Simulation summary

titanium monosilicide in Cmcm, orthorhombic by r2SCAN+rVV10+SOC → density of states within about 0.2 eV of the Fermi level 0.355 states/eV per atom, mean Fermi velocity 3.478 10⁵ m/s
AlY2Sc in P4/mmm, tetragonal by PET-MAD-S 1.6 (machine-learned potential) (remark: doubtful: it relaxed to a cell whose proportions differ from the given one's by over 8%) → lowest optical phonon at the zone centre (negative if imaginary) 108.5 cm⁻¹
Pb5SnS3Te3 in P3m1, trigonal, uniaxial strain ε = +2.4% along [0001] by HSE06 → calculated smallest direct gap 0.958 eV, energy relative to the unstrained cell 2.131 meV/atom, uniaxial stress, positive in tension 0.804 GPa
Ag3Zn3Ga in P-1, triclinic by r2SCAN → field gradient Vzz (Ga) -4.75 ×10²¹ V/m², field gradient's asymmetry (Ga) 0.97, quadrupole coupling size (Ga) 19.6 MHz, highest NQR line (Ga) 11.2 MHz
Mg2La2Pd in I4/mmm, tetragonal, under biaxial strain of -1.5% in the (001) plane by PET-MAD-S 1.6 (machine-learned potential) → lowest optical phonon at the zone centre (negative if imaginary) 39.24 cm⁻¹
trititanium aluminide (0001) (P63/mmc)/Ag2BaS2(0001) (P-3m1) stack by r2SCAN+rVV10 → shortest distance across 2.44 Å, interface dipole 0.73 eV
MgGa2As2 in R-3m, rhombohedral by r2SCAN → density 4.91 g/cm³, energy above competing phases 82 meV/atom, cohesive energy 3.05 eV/atom, states at Fermi level 0.07 per eV per atom
BaCa3S4 in P4/mmm, tetragonal, at 2 GPa by r2SCAN0 → calculated band gap 4.00 eV
Rb2PdF4 in P4/mmm, at 300 K by r2SCAN → lattice thermal conductivity 1.0 W/(m K), isotopically pure lattice thermal conductivity 1.0 W/(m K), lattice thermal conductivity in 100 nm grains 0.86 W/(m K), lattice thermal diffusivity 0.58 mm²/s, isochoric heat capacity 1.78 MJ/(m³ K), heat capacity weighted anharmonic linewidth percent of frequency 7.3
Ti4AlGaO2 in P-3m1, 2 + 2 superlattice by r2SCAN+D3(BJ) → volume 12.5 Å³/atom
YHfONS in P3m1, trigonal by r2SCAN → bulk modulus 152 GPa
amorphous O0.625Al0.25Hf0.125, C_i defect by HSE06 (remark: this method missed its lab check; a learned potential made the glass; only 2 of 6 sites gave a value) → standard deviation over sites of the vertical level above valence band (charge 0 to -1) 0.38 eV
LuIrAl in P-62m, hexagonal by HSE06 → volume 18.4 Å³/atom
Y3AsP2 in I4/mmm, tetragonal by r2SCAN → permittivity at 633 nm (ε1) 8.0, permittivity at 633 nm (ε2) 10
GdMnTeO6 in C2/c, monoclinic by r2SCAN+U → other spins edge below the valence band top 1.62 eV, other spins edge above the conduction band bottom 1.10 eV
olivine-type NaGdGeO4 by r2SCAN → shear modulus 43.8 GPa, Young's modulus 113 GPa, Poisson ratio 0.29, density 5.28 g/cm³, hydrostatic bulk modulus 91.4 GPa, universal anisotropy index 0.02
TiCrAl6 in P4/mmm, tetragonal by r2SCAN → quadrupole coupling size (Cr) 1.78 MHz, highest NQR line (Cr) 0.889 MHz
K3CeTa2O9 in P-3m1, trigonal by r2SCAN → nearest neighbours (Ta–O) 1.95 Å, nearest neighbours (Ce–O) 2.23 Å, nearest neighbours (K–O) 2.89 Å
MgRhSi in P4/nmm, tetragonal by r2SCAN → plasma frequency 4.87 eV, rms Fermi velocity 6.02 ×10⁵ m/s, resistivity times mean free path 13.5 ×10⁻¹⁶ Ω m², lowest plasma frequency 4.72 eV, highest plasma frequency 4.94 eV, resistivity times mean free path along best axis 13.1 ×10⁻¹⁶ Ω m²
BaZnSn2 in Cmcm, orthorhombic, tin-119 Mössbauer spectra by r2SCAN → mean isomer shift against CaSnO3 or SnO2 2.13 mm/s
bismuth titanium niobate in P21, monoclinic by r2SCAN shifted to the HSE06 gap → onset of direct absorption at 1 per μm 4.09 eV, calculated onset above band gap 0.17 eV, onset of direct absorption at 10 per μm 4.75 eV, direct absorption at 589 nm 0.00 per μm, efficiency of an ideal solar cell 0.5 μm thick by direct absorption 0.0 %
Sc2SbSe in Pmmn by r2SCAN → plasma frequency 3.30 eV, rms Fermi velocity 4.76 ×10⁵ m/s, resistivity times mean free path 21.8 ×10⁻¹⁶ Ω m², lowest plasma frequency 2.79 eV, highest plasma frequency 3.97 eV, resistivity times mean free path along best axis 14.7 ×10⁻¹⁶ Ω m²
strontium dialuminate in C2/c, monoclinic by a learned potential, at 300 K with vibrations, on a structure that the potential relaxed and DFT didn't → volume at 300 K with vibrations by a learned potential 13.07 Å³ per atom; vs measured: volume 13.03 Å³/atom (diffraction)
Li2SrAl2O2N2 in P42/m, tetragonal by an estimate of Ce³⁺'s light (r2SCAN+U ΔSCF and a learned potential's force constants, scaled to measurement) → estimated energy of Ce³⁺'s 5d-4f emission 2.40 eV
Fm-3m Rh(111) on Cm B4C(010) by r2SCAN+rVV10 → shortest distance across 1.99 Å
CaLu2O4 in Cmcm, orthorhombic, hole carriers by r2SCAN + spin-orbit coupling → Seebeck coefficient at 300 K (doping 1e+18 per cm³) 634 μV/K, Seebeck coefficient at 300 K (doping 1e+19 per cm³) 437 μV/K, Seebeck coefficient at 300 K (doping 1e+20 per cm³) 244 μV/K, Seebeck coefficient at 300 K (doping 1e+21 per cm³) 84 μV/K
MgZnO2 in P3m1, trigonal by r2SCAN → energy relative to the Cm structure -0.710 meV/atom
double perovskite strontium yttrium niobate by r2SCAN → highest vibration at Γ, without the longitudinal shift 780 cm⁻¹, strongest Raman line between 700 and 1400 cm⁻¹ 780 cm⁻¹, scattering efficiency of the strongest Raman line between 700 and 1400 cm⁻¹ 95.2 10⁻⁹ per cm and steradian, share of the strongest Raman line between 700 and 1400 cm⁻¹ in the spectrum's area 29 %, scattering efficiency of all the Raman lines between 700 and 1400 cm⁻¹, longitudinal ones aside 95.2 10⁻⁹ per cm and steradian
CaSbF6 in R-3, rhombohedral by r2SCAN → electron mass (in the ab plane) 5.7 m_e, electron mass (along c) 5.2 m_e
Ca2NiN2 in I4/mmm, tetragonal, strained +2.4% in shear between [001] and [110] by mBEEF → net moment 0.00 μB/atom
Na2LiRhH4 in Cmcm, orthorhombic by r2SCAN → energy of formation -0.37 eV/atom
C16H11FeNO5S2 in P-1, triclinic by r2SCAN+rVV10 → volume 11.2 Å³/atom